crystal & symmetry & system & theory & remark & result & expt. \\
\hline
aluminum germanide Al6Ge5 & R-3c, #167 & - & r2SCANh & - & volume per atom 20.0 Å³/atom & - \\
AlGaN2 & R3m & +0.8% biaxial strain in the (0001) plane & r2SCAN & - & lowest zone-center optical phonon frequency (negative if imaginary) 118.5 cm⁻¹; orientationally averaged electronic relative permittivity ε_r,∞ 4.841; long-wavelength index of refraction (isotropic average) 2.200; Δn (n_e − n_o) -0.020 & Al0.5Ga0.5N (alloy, P63mc): electronic permittivity 4.4 (film, in the basal plane, infrared ellipsometry) \\
Pr3Hg8 intermetallic & R-3m, #166 & (11-20) facet & r2SCAN & perhaps lowered by a distortion & E_surf 0.80 J/m² & - \\
Tb3CuSnSe7 & P63 & - & r2SCAN & - & elastic constant C11 99.0 GPa; elastic constant C12 38.8 GPa; elastic constant C13 41.1 GPa; elastic constant C33 63.6 GPa; elastic constant C44 26.1 GPa & - \\
CsRbHg3Sn2S8 & P1, #1 & - & r2SCAN+D3(BJ)-ATM & - & formation energy -0.71 eV per atom & - \\
La6As2SbBi3 & C2/m, #12 & biaxial ε_∥ = -2%, (010) plane & r2SCAN & - & DOS near E_F (about ±0.4 eV) 0.142 states/eV per atom; strain energy per atom 9.854 meV per atom; mean in-plane stress σ_∥ (positive = tensile) -2.371 GPa & - \\
carbon tetrachloride phase III & - & - & r2SCAN+rVV10 & - & elastic constant C46 -1.1 GPa & - \\
baddeleyite (zirconium dioxide) & - & Ga–Sc complex (Ga_Zr–Sc_Zr) & PBE0 & the host may rearrange around Ga_Zr–Sc_Zr(0) & (0/2-) defect level above the top of the valence band 1.91 eV & - \\
rubidium copper oxide RbCuO2 & Cmcm, #63 & 600 K & r2SCAN & - & frequency at 50% cumulative lattice thermal conductivity for 100 nm grains 187 cm⁻¹; frequency at 90% cumulative lattice thermal conductivity for 100 nm grains 356 cm⁻¹ & - \\
Cs3WF7 & P4/mbm & - & r2SCAN+U shifted to the HSE06 gap & - & long-wavelength index of refraction 1.57; electronic part of the relative permittivity (ε_el) 2.47; index of refraction at 589 nm 1.59; birefringence Δn at long wavelengths 0.002; birefringence at 589 nm 0.003; absorption threshold for vertical transitions at α = 1 μm⁻¹ 5.94 eV & - \\
AgInSn3 & C2/m & - & SevenNet-0 (machine-learned potential) & without LO-TO splitting & highest-frequency Γ mode without LO–TO splitting 112 cm⁻¹ & - \\
CaSe4Br6 & P-1, #2 & - & r2SCAN+rVV10 & - & m_e* 1.30 mₑ & - \\
Pd5Pt2 intermetallic & C2/m, #12 & - & PBEsol & - & computed electronic band gap 0.00 eV & - \\
V5MoRu4 intermetallic & P4/mmm, #123 & - & r2SCAN & - & magnetisation μ_0M 0.20 T; electron spin polarisation at ε_F 66 % & - \\
La2NiFeO6 & C2/m & - & r2SCAN+U & - & Drude plasma energy ħΩ_p 2.45 eV; root mean square (RMS) electron velocity on the Fermi surface 4.80 ×10⁵ m/s; figure of merit ρ_0λ 41.4 ×10⁻¹⁶ Ω m²; lowest plasma frequency ω_p 2.30 eV; max. plasma freq. 2.62 eV; product of resistivity and electron mean free path along the most favourable axis 37.8 ×10⁻¹⁶ Ω m² & - \\
Mg5Te4S & P3m1, #156 & - & r2SCAN+rVV10 and r2SCAN & signs depend on the cell's orientation & e15 0.12 C m⁻²; e22 -0.07 C m⁻²; e31 0.14 C m⁻²; e33 -0.41 C m⁻² & - \\
NASICON-type silver zirconium phosphate & - & p-type conduction & r2SCAN with spin–orbit coupling & The holes are so heavy that they may hop rather than move in bands, which the calculation assumes & maximum PF/τ at 300 K 7.1 ×10¹⁰ W/(m K² s); maximum PF/τ at 600 K 8.5 ×10¹⁰ W/(m K² s); maximum PF/τ at 900 K 7.3 ×10¹⁰ W/(m K² s) & - \\
RuCoAl intermetallic & Cmcm, #63 & biaxial ε_∥ = -0.8%, (001) plane & PET-OMat-S (machine-learned potential) & - & volume per atom 12.9 Å³/atom & - \\
CsP2AtO8 & C2/m, #12 & - & r2SCAN & - & EFG V_zz (Cs) -5.77 ×10²¹ V/m²; quadrupole asymmetry parameter for cesium 0.45; magnitude of C_Q(Cs) 0.479 MHz; highest zero-field quadrupole resonance frequency of the Cs nuclei 0.100 MHz; EFG V_zz (P) -5.37 ×10²¹ V/m²; quadrupole asymmetry parameter for phosphorus 0.11 & - \\
holmium copper antimonide HoCuSb2 & P4/nmm, #129 & - & r2SCAN & - & density of states at the Fermi level with spin-orbit coupling 0.31 per eV per atom & - \\
Li4Pt3Si & R32 & - & rMGGAC & - & DOS near E_F (about ±0.4 eV) 0.254 states/eV per atom & - \\
Fm-3m Ni(111) on Fm-3m Cu(111) & - & - & r2SCAN+rVV10 & - & ideal work of separation 4.22 J/m²; closest atomic contact across the interface 2.48 Å; ΔΦ (film relative to the substrate) -0.09 eV & - \\
Cu3AsSe2S2 & C2 & electrons & HSE06 with spin–orbit coupling & - & 300 K Seebeck coefficient when doped to 1e+18 carriers per cubic centimeter -402 μV/K; 300 K Seebeck coefficient when doped to 1e+19 carriers per cubic centimeter -230 μV/K; 300 K Seebeck coefficient when doped to 1e+20 carriers per cubic centimeter -85 μV/K; 300 K Seebeck coefficient when doped to 1e+21 carriers per cubic centimeter -27 μV/K & - \\
ZnGa2GeN4 & I-42m, #121 & - & r2SCAN & - & strongest infrared line wavenumber 581 cm⁻¹; integrated molar absorption coefficient of the strongest IR band 2420 km/mol; summed IR intensity ΣI_IR 7047 km/mol; ω_LO,max 785 cm⁻¹ & - \\